At the PBE0@PBE level, SnSi₉ [No. 44] (remark: doubtful: the step to a band edge, which was taken from another method's bands, may not hold here) shows a calculated energy band gap of 1.3 eV.

At the DFT-r2SCAN level, Zr₂O [No. 164] shows a mean atomic volume of 16 Å³ per atom.

At the DFT-PBEsol level, wurtzite SiC (uniaxial [0001] strain of +2.4%) shows a mean transverse strain ε_trans of -0.193 %.

According to DFT-r2SCAN, LuRhC₂ [No. 38] has a density ρ of 9.88 g/cm³, an energy above the convex hull of competing phases of 128 meV/atom, an E_coh of 6.63 eV atom⁻¹ and an electronic density of states at the Fermi level N(E_F) of 0.19 per eV per atom.

According to DFT-PBE, beta-Si₃N₄ has a mean atomic volume of 11 Å³ per atom. Experimentally, Si3N4 (P63/m) has a volume of 10.39 Å³/atom (150 K, diffraction).

At the PET-OMAD-S (machine-learned potential) level, HfNb₃C₄ [No. 221] shows a modulus of rigidity (Hill average) of 152.2 GPa, a VRH Young's modulus of 383.1 GPa, a Γ-point frequency of the computational cell's topmost phonon branch of 632.4 cm-1, a mixing enthalpy with respect to Fm3̄m HfC and Fm3̄m NbC of -18.29 meV/atom, a ν_H of 0.258 and a longitudinal acoustic velocity (polycrystalline average) of 7.091 km s⁻¹.

At the DFT-r2SCAN level, CsCdIn6 [R-3m] shows a ΔH_f of -0.1 eV atom⁻¹.

According to DFT-r2SCAN, MnPdN [No. 123] has a site magnetic moment (max.) of 3.10 μ_B, a saturation magnetization of 0.00 T, a magnitude of the spin polarization at the Fermi level of 0.0 % and a magnetic energy difference ΔE = E_other − E_FM (lowest-energy other order) of -93 meV per magnetic atom.

According to GFN1-xTB (tight binding), CuPt-ordered In₂PAs has a bulk modulus K of 60 GPa.

According to DFT-r2SCAN, HgTe [No. 216] has a calculated energy band gap of 0.0 eV. Measurements on HgTe (F-43m) find a band gap of 0.0 eV (300 K).

According to PBEsol+D3(BJ), ZnTe [F-43m] (-0.5% biaxial strain in the (110) plane) has a calculated energy band gap of 1.4 eV. In experiments on unstrained ZnTe (F-43m), the band gap is 2.39 eV (2 K).

At the DFT-PBEsol level, PbZn₄SeTe₄ [No. 160] shows a directionally averaged hole effective mass (harmonic mean) of 0.318 m₀.